Computed values

Ba3InP3 [Cmce] by r2SCAN+rVV10 shifted to the HSE06 gap -> calculated onset above band gap 0.14 eV, onset of direct absorption at 10 per μm 2.21 eV, direct absorption at 589 nm 8.6 per μm, efficiency of an ideal solar cell 0.5 μm thick by direct absorption 28.3 %
ScTaO4 [I-4m2] by DFT (LDA) -> formation energy -3.7 eV per atom
(Ag0.625Cu0.375)2ZnSiS4 [Pc, No. 7], random solid solution by hybrid DFT (HSE06) -> calculated band gap with spin-orbit coupling 2.91 eV
CaCo2SiB [I4mm, No. 107] by DFT (r2SCAN) -> mean Bader basin volume (Ca) 12.6 Å³, mean Bader basin volume (Co) 13.3 Å³, mean Bader basin volume (Si) 17.1 Å³, mean Bader basin volume (B) 12.1 Å³
antifluorite K2O [Fm-3m] by r2SCAN+D3 -> volume 21 Å³ per atom [lab value: volume = 22.22 Å³/atom (diffraction)]
FeSi-type RuSi [P213], +2.25% biaxial strain in the (001) plane by hybrid DFT (HSE06) -> volume 13 Å³ per atom
LiSr4CeZn4P7 [R3m, No. 160] by DFT (r2SCAN) -> volume 22 Å³ per atom
CoIr3 [I4/mmm], on the lattice of CoPt3 by DFT (LDA) -> orbital moment of the most magnetic element 0.004 μB
SrAu3Pb [P4/nmm] by hybrid DFT (HSE06) -> calculated band gap 0.0 eV
CaSc2Zn9 [C2/m, No. 12] by hybrid DFT (HSE06) (remark: doubtful: it includes the strain energy of another functional's geometry) -> formation energy -0.3 eV per atom
Sr2Cu3 [P-3m1] by r2SCAN+rVV10 -> electrons per atom (filled shells, Cu 3d) 9.8, band centre from the Fermi level (filled shells, Cu 3d) -3.03 eV
Y3Sc4Se8 [C2/m, No. 12] by DFT (r2SCAN) -> plasma frequency 3.89 eV, rms Fermi velocity 5.39 ×10⁵ m/s, resistivity times mean free path 18.9 ×10⁻¹⁶ Ω m², lowest plasma frequency 3.83 eV, highest plasma frequency 3.94 eV, resistivity times mean free path along best axis 18.4 ×10⁻¹⁶ Ω m²
Pb2ZnCoO6 [R3, No. 146] by r2SCAN+U -> quadrupole coupling size (Co) 102 MHz, highest NQR line (Co) 21.8 MHz
Na2TbInCl6 [R3, No. 146] by r2SCAN+rVV10 shifted to the HSE06 gap -> refractive index at long wavelengths 1.79, electronic permittivity 3.20, refractive index at 589 nm 1.83, birefringence at long wavelengths 0.011, birefringence at 589 nm 0.009, Abbe number 23
amorphous Ta70Al13Si9Sc8 oxide by r2SCAN+rVV10 (remark: a learned potential made the glass) -> density 6.522 g/cm³, Young's modulus 96.952 GPa, mean coordination of the cations 5.324, mean bond length 1.928 Å, formation energy -3.082 eV/atom
CsZnScS3 [Cmcm, No. 63] by r2SCAN+rVV10 shifted to the HSE06 gap -> refractive index at long wavelengths 2.25, electronic permittivity 5.05, refractive index at 589 nm 2.36, birefringence at long wavelengths 0.126, birefringence at 589 nm 0.164, Abbe number 14
Sr6TeSe5 [C2/m, No. 12], p-type carriers by r2SCAN+SOC -> Seebeck coefficient at 600 K (doping 1e+18 per cm³) 597 μV/K, Seebeck coefficient at 600 K (doping 1e+19 per cm³) 400 μV/K, Seebeck coefficient at 600 K (doping 1e+20 per cm³) 211 μV/K, Seebeck coefficient at 600 K (doping 1e+21 per cm³) 70 μV/K
RaAuAmSe3 [Cmcm, No. 63] by r2SCAN+rVV10 -> states at the Fermi level 0.57 per eV per atom
Pb2HfTiO6 [Fm-3m, No. 225] by DFT-PBEsol -> hole mass (harmonic mean over directions) 0.437 m_e, shear modulus (Hill average) 76.03 GPa, Young's modulus (Hill average) 200.7 GPa, elastic constant C11 333.1 GPa, elastic constant C12 112.0 GPa
Sc2TeO6 [P4_2/mnm, No. 136], Sc self-interstitial, optimal growth conditions for forming the defect by r2SCAN with HSE06 band edges -> formation energy with Fermi level at valence band top (charge +3) -2.25 eV, formation energy with Fermi level at valence band top (charge 0) 5.77 eV, formation energy with Fermi level at valence band top (charge -1) 8.19 eV
Ti5In [Cmmm, No. 65] by DFT (r2SCAN) -> plasma frequency 1.73 eV, rms Fermi velocity 1.56 ×10⁵ m/s, resistivity times mean free path 28.5 ×10⁻¹⁶ Ω m², lowest plasma frequency 1.51 eV, highest plasma frequency 2.04 eV, resistivity times mean free path along best axis 19.7 ×10⁻¹⁶ Ω m²
Sr2InRhO6 [P2_1/c, No. 14] by DFT (r2SCAN) -> electron mass (at 12° from c) 3.6 m_e, electron mass (along b) 4.1 m_e, electron mass (at 12° from the normal to the bc plane) 6.6 m_e
PdPt6Zn5 [Immm] by DFT (r2SCAN) -> mean Bader basin volume (Pd) 14.6 Å³, mean Bader basin volume (Pt) 17.9 Å³, mean Bader basin volume (Zn) 10.1 Å³
NbSbO4 [P-1] by DFT (r2SCAN) -> electron mass (at 6° from the normal to the bc plane) 1.4 m_e, electron mass (at 6° from b) 9.3 m_e, electron mass (normal to the ab plane) 38 m_e